Calculated properties

When Ag3IrBa4 (space group Pm, monoclinic) is calculated with DFT-r2SCAN, the number of electrons in occupied 5p states per Ba atom is 6.0, the centroid of the occupied Ba 5p PDOS (EF = 0) is -14.13 eV, the number of electrons in occupied 5d states per Ir atom is 8.8, the centroid of the occupied Ir 5d PDOS (EF = 0) is -1.48 eV, the number of electrons in occupied 4d states per Ag atom is 9.9 and the centroid of the occupied Ag 4d PDOS (EF = 0) is -5.00 eV. When SnNiLi (space group P6_3/mmc, hexagonal) is calculated with DFT-HSE06, the calculated bandgap energy is 0.0 eV. When AgYTe2 (space group P3m1, trigonal) is calculated with r2SCAN+rVV10, the formation energy from the elements is -1.1 eV/atom. We ran DFT-HSE06 on S replacing O (S_O) (3-fold site) in sodalite-type C4A3 (site fraction 1/26) and found that its cell parameter a is 8.857 Å, its doped-site bond distance d_avg, averaged over the 2 nearest neighbours is 2.225 Å and its volume change per atom is 1.968 %. We ran r2SCAN+rVV10 shifted to the HSE06 gap on ZnLaCsSe3 (space group Cmcm, orthorhombic) and found that its E_onset (direct absorption, α = 1/μm) is 3.25 eV, its calculated onset energy in excess of the band gap Eg is 0.18 eV, its E_onset (direct absorption, α = 10/μm) is 3.73 eV, its direct absorption coefficient at 589 nm is 0.00 per μm and its ideal solar cell efficiency η (thickness L = 0.5 μm, direct absorption) is 2.7 %. We ran DFT-r2SCAN on Cr5Se8 (space group C2/m) and found that its magnetic moment is 1.1 μ_B/atom. We ran r2SCAN+rVV10 on FeGeTe3 (space group Cmc2_1, orthorhombic) (treated as non-magnetic) and found that its formation energy from the elements is 0.1 eV/atom. We ran DFT-PBEsol on Cd7MgSSe7 (space group P3m1, trigonal) (-1% isotropic strain within the (0001) plane) and found that its energy relative to the unstrained structure is 1.440 meV per atom and its average in-plane normal stress (+ tensile, − compressive) is -0.846 GPa. When Y3Au2 (space group P4/mbm) is calculated with DFT-r2SCAN, the daylight transmission at 10 nm thickness is 36 %, the width of the energy range where the principal components of Re ε differ in sign is 0.00 eV and the average interband contribution to Im(ε) in the 800–2500 nm range is 45. We ran rev-vdW-DF2 on Y4As3 (space group R-3m, rhombohedral) and found that its magnetic moment is 0.0 μ_B/atom. When MoYCa2O6 (space group P2_1/c, monoclinic) is calculated with r2SCAN+U, the Mo-site Vzz is 7.30 ×10²¹ V/m², the asymmetry parameter of the electric field gradient at Mo is 0.29, the modulus of the molybdenum nuclear quadrupole coupling e²Qq/h is 3.88 MHz and the highest ν_NQR(Mo) is 1.15 MHz. We ran DFT-r2SCAN on AuHf2 (space group I4/mmm, tetragonal) and found that its shear modulus is 65 GPa and its E is 170 GPa. When roquesite (copper indium disulfide) (+3% biaxial strain in (001), no Poisson relaxation) is calculated with N12-SX, the calculated direct gap Eg,dir is 1.186 eV, the energy relative to the unstrained structure is 15.82 meV per atom and the average in-plane normal stress (+ tensile, − compressive) is 3.947 GPa. In the lab, unstrained CuInS2 (chalcopyrite, I-42d) shows a band gap of 1.5 eV (298 K). We ran DFT-r2SCAN on AgCuS (space group Cmcm) and found that its atomic volume is 18 Å³/atom. When it is measured, the volume is 18.00 Å³/atom (diffraction). We ran DFT-r2SCAN on Ir4RhCa2B4 (space group Fmmm, orthorhombic) and found that its unscreened Drude plasma frequency ħω_p is 3.43 eV, its lowest principal unscreened plasma frequency is 3.20 eV, its lowest plasmon energy is 18.61 eV, its percentage of solar radiation absorbed by an opaque slab is 51 %, its daylight transmission at 10 nm thickness is 26 % and its width of the energy range where the principal components of Re ε differ in sign is 0.00 eV. We ran DFT-r2SCAN on TiHf2C3 (space group Pnma, orthorhombic) and found that its average interband contribution to Im(ε) in the 800–2500 nm range is 25.